Laboratory data

Measurements on La2Co2AlC (Immm, 12 atoms per cell, single crystal, single-crystal X-ray diffraction) yield a volume of the unit cell of 232.6 Å³.
Measurements on C9H6OS (Pc, Z = 2, 293 K, diffraction) yield a volume of the unit cell of 373.5 Å³.
Measurements on Cu8GeS6 (Pmn21, Z = 2, 293 K, diffraction) yield a volume of the unit cell of 484.4 Å³.
By experiment, one obtains for GeO2 (rutile, P42/mnm, 6 atoms per cell) a volume of the unit cell of 55.56 Å³.